Computed values

* Ni7Si (Fm-3m, #225): r2SCAN ΔHf -0.20 eV per atom
* LiPu2Te4Tl (Cm, #8): r2SCAN+rVV10 ΔHf -1.15 eV per atom
* MgSc4Si2 (P31m, #157): r2SCAN ΔHf -0.52 eV per atom
* CdZnGe2As4 (I-4): r2SCAN ΔHf -0.18 eV per atom
* Al2FeMn (I4/mmm, #139): r2SCAN ΔHf -0.29 eV per atom
* AgInSnZr (Pmmm, #47): r2SCAN ΔHf -0.29 eV per atom
* CaZr2Ir2 (I4/mmm): HSE06 ΔHf -0.78 eV per atom
* CuO6RuTa (Pc, #7): r2SCAN+U ΔHf -1.84 eV per atom
* AlIr2Zn (P4/mmm, #123): rev-vdW-DF2 ΔHf -0.59 eV per atom
* BiPd2S6Zr (P-1, #2): r2SCAN+rVV10 ΔHf -0.71 eV per atom
* Se3Ti2 (Cc, #9): r2SCAN ΔHf -1.35 eV per atom
* GeS2 (Fdd2, #43): r2SCAN (remark: doubtful: it relaxed to a cell whose proportions differ from the given one's by over 8%) ΔHf -0.43 eV per atom [measured: GeS2 (P21/c): formation enthalpy = -125 kJ/mol (at 298 K, by fluorine bomb calorimetry)]
* CuKPuSSe2 (P2_1/m, #11): r2SCAN+rVV10 ΔHf -1.35 eV per atom
* Mn3Si2Te6 (P-31c, #163): r2SCAN+rVV10 ΔHf -0.35 eV per atom
* GaInSb2Se2Te4 (Pm, #6): LDA (remark: doubtful: it includes the strain energy of another functional's geometry) ΔHf -0.20 eV per atom
* SrCa3V2O8 (Amm2): PBEsol ΔHf -2.90 eV per atom